DFT results

Crystal	Symmetry	Method	Remark	Resistivity ρ at 300 K [micro-ohm cm]	lab value
orthorhombic AlGd	Pbcm	DFT-PBEsol	-	110	-
AlB2-type TiB₂	P6/mmm	DFT-r2SCAN	-	7	resistivity 7.4 μΩ cm (polycrystal, 99% dense, 298 K, four-point ac impedance)
tetragonal La₅As₄S	I4/m	DFT-PBEsol	-	28	-
orthorhombic WMoNb	Imma	DFT-r2SCAN	doubtful	94	-